Laboratory data

Experiment gives BaSm2ZnO5 (Pnma, Z = 4, diffraction) a volume of the unit cell of 527.8 Å³.
Experiments find that Ba2YFe3O8 (P4/mmm, 14 atoms per cell, 295 K, neutron powder diffraction) has a volume of the unit cell of 181.4 Å³.
Experiments find that Fe5SiB2 (Cr5B3 type, I4/mcm, Z = 4) has a volume of the unit cell of 316.7 Å³.
Experiment gives PtSb2 (pyrite type, Pa-3, Z = 4) a volume of the unit cell of 267.1 Å³.